Calculated properties

trigonal AlMo2 in P-3m1 by DFT (r2SCAN) -> cell volume per atom 15 Å^3/atom
tetragonal Pt4Rh5V4 in I4/m by DFT (r2SCAN) -> cell volume per atom 14 Å^3/atom
hexagonal ZrLu in P-6m2 by DFT (r2SCAN) -> cell volume per atom 26 Å^3/atom
kesterite Cu2ZnGeS4 in I-4, -1.5% biaxial strain in the (110) plane by DFT-PBEsol -> cell volume per atom 18 Å^3/atom
monoclinic iron tetraphosphide in C2/c by DFT (r2SCAN) -> cell volume per atom 14 Å^3/atom; vs expt.: FeP4 (C2221): volume = 14.13 Å³/atom (diffraction)
monoclinic Ca2CN2I2 in C2/m by r2SCAN+rVV10 -> cell volume per atom 25 Å^3/atom
cubic Na6TeSeH2 in Fm-3m by rVV10 -> cell volume per atom 20 Å^3/atom
rhombohedral Bi2SbTe5 in R3m by r2SCAN+rVV10 -> cell volume per atom 34 Å^3/atom
tetragonal Ir4BaB4 in P42/n by DFT (r2SCAN) -> cell volume per atom 13 Å^3/atom
trigonal LuHBrI in P-3m1, 25% unlike-species pairs, P-3m1 ordering by rev-vdW-DF2 -> cell volume per atom 23 Å^3/atom
rhombohedral ordered Hg0.4Cd0.6Se in R-3m by r2SCAN+rVV10 -> cell volume per atom 25 Å^3/atom
trigonal BaSi2 in P-3m1 by DFT-PBEsol -> cell volume per atom 24 Å^3/atom; vs expt.: volume = 25.20 Å³/atom (diffraction)
monoclinic UCr2Se6 in C2/m by r2SCAN+rVV10 -> cell volume per atom 24 Å^3/atom
trigonal Fe3LaSr2O9 in P-3m1, under biaxial strain of -1% in the (0001) plane by SevenNet-l3i5 (machine-learned potential) -> cell volume per atom 12 Å^3/atom
monoclinic Sc3Sr3Sb4 in P21/m by DFT (r2SCAN) -> cell volume per atom 31 Å^3/atom
BaSrMgMoO6 in F-43m by MACE-MPA-0 (machine-learned potential) -> cell volume per atom 13 Å^3/atom
tetragonal TiAgLaO4 in P4/nmm, under 3 GPa pressure by hybrid DFT (HSE06) -> cell volume per atom 13 Å^3/atom; vs expt.: TiAgLaO4 (P4/nmm) at ambient pressure: volume = 13.31 Å³/atom (diffraction)
monoclinic BiNdI6 in C2 by r2SCAN+rVV10 -> cell volume per atom 44 Å^3/atom
orthorhombic GaSeCl in Pnnm by r2SCAN+rVV10 -> cell volume per atom 25 Å^3/atom
rhombohedral Sb4S3 in R-3m, under biaxial strain of -2% in the (0001) plane by BEEF-vdW (remark: doubtful: it relaxed to a cell whose proportions differ from the given one's by over 8%) -> cell volume per atom 30 Å^3/atom
tetragonal TmCaLiF6 in P42nm by DFT (r2SCAN) -> cell volume per atom 14 Å^3/atom
Cu2CdGeS4 in I-42m by DFT (r2SCAN) -> cell volume per atom 20 Å^3/atom; vs expt.: Cu2CdGeS4 (Pmn21): volume = 19.85 Å³/atom (diffraction)
tetragonal Sn2Pb2Rb in I4/mmm by r2SCAN+rVV10 -> cell volume per atom 35 Å^3/atom
hexagonal InPdGd in P-62m by DFT (r2SCAN) -> cell volume per atom 22 Å^3/atom